Calculations on In2AlAs3 (I-4m2) with PBEsol yield a minimum optical phonon frequency ω_min at the Γ point (imaginary modes negative) of 50.45 cm^-1, an average lattice thermal conductivity at 300 K of 14.63 W/mK, a lattice contribution to the thermal conductivity normal to the c axis at 300 K of 16.51 W/mK and an isotropic average of the lattice thermal conductivity tensor at 300 K in the absence of isotopic disorder of 14.64 W/mK.

With PBE, we obtain for CsSrVO4 (Cmcm) a net magnetic moment μ of 0.00 Bohr magnetons per atom.

With r2SCAN+U, we obtain for Sr3CoO5 (P63) (remark: the magnetic order is undecided) a largest atom-resolved magnetic moment of 2.97 μ_B, a magnetization of 0.42 T and a ferromagnetic stabilization energy relative to the lowest competing magnetic order of 1 meV per magnetic atom.

Calculations on Pt2InSe3 (P-3m1) with r2SCAN+rVV10, for the best-conducting or the mean polarisation yield an energy of the first plasmon for the polarisation of highest conductivity or averaged over polarisations of 20.16 eV.

Calculations on Ca3NSb (Pm-3m) (uniaxial strain ε = -0.8% along [001]) with PBEsol yield a compression modulus of 64 GPa.

With SevenNet-l3i5 (machine-learned potential), we obtain for Mo2CSi (P-6m2) a minimum optical phonon frequency ω_min at the Γ point (imaginary modes negative) of 121.8 cm^-1.

Experiment gives Li2O (Fm-3m) an optical gap of 6.6 eV (optical absorption). Calculations on alpha-Li2O with HSE06 yield a theoretical E_gap of 6.67 eV.

Calculations on ZnI2 (P63mc) with r2SCAN+D4 yield a volume per atom of 36.2 Å^3/atom.

With an independent-particle absorption spectrum (r2SCAN+U, shifted to HSE06's gap), we obtain for orthorhombic LuFeO3 (gap: HSE06, wavelength: 589, thickness: 500) a theoretical absorption onset relative to the band gap of 0.02 eV, a variation of the optical absorption onset with polarisation of 0.14 eV, an absorption coefficient at 589 nm of 0.00 per μm, a theoretical maximum solar cell efficiency for a film 500 nm thick of 0.5 %, a refractive index n (λ = 589 nm) of 2.28 and a birefringence Δn at 589 nm of 0.062.

With r2SCAN, we obtain for TaNbCo4In2 (P4/mmm) a ρ_calc of 10.65 g/cm^3, a ΔE vs. competing phases of -1 meV atom⁻¹, a cohesive energy of 4.90 eV/atom and an electronic density of states at the Fermi level N(EF) of 0.20 per eV per atom.

With derived from HSE06 and from r2SCAN's bands fitted to HSE06's (with spin-orbit coupling), we obtain for BePdS2 (P42/mmc) (temperature: 300, bands: hse06, carriers: holes, doping: 19) a theoretical electronic band gap Eg with SOC included of 1.69 eV.

With GFN1-xTB (tight binding), we obtain for Ti3V2CN4 (R-3m) (uniaxial strain ε = +2.4% along [11-20]) a ΔE vs. the undeformed cell of 4.545 meV atom⁻¹ and a uniaxial tensile stress (negative in compression) of 6.659 GPa.